* TiN (P63/mmc): r²SCAN with the coupling to phonons electronic heat capacity coefficient γel (r2SCAN functional) 2.98 mJ/(mol K²); vs experiment: TiN (B1, Fm-3m): Sommerfeld coefficient 3.3 mJ/(mol K²) (low-temperature specific heat)
* Ca2InN (#63): r²SCAN with the coupling to phonons electronic heat capacity coefficient γel (r2SCAN functional) 5.22 mJ/(mol K²); vs experiment: Sommerfeld coefficient 4.24 mJ/(mol K²) (below 1.2 K, from the heat capacity, on a polycrystal)
* LaPt3Si (#99): r²SCAN with the coupling to phonons electronic heat capacity coefficient γel (r2SCAN functional) 11.62 mJ/(mol K²); vs experiment: Sommerfeld coefficient 9 mJ/(mol K²) (specific heat)
* molybdenum monoboride (#141): r²SCAN with the coupling to phonons electronic heat capacity coefficient γel (r2SCAN functional) 2.03 mJ/(mol K²); vs experiment: MoB (phase not stated): Sommerfeld coefficient 2.32 mJ/(mol K²)